The ionization energy of the He atom is 24.59 eV.

Tables give the ionization energy of Sc as 6.56 eV.